Experimental results

By experiment, one obtains for Na2In2SiS6 (Cc, 44 atoms per cell, 293 K, diffraction) a cell volume of 1075 Å³.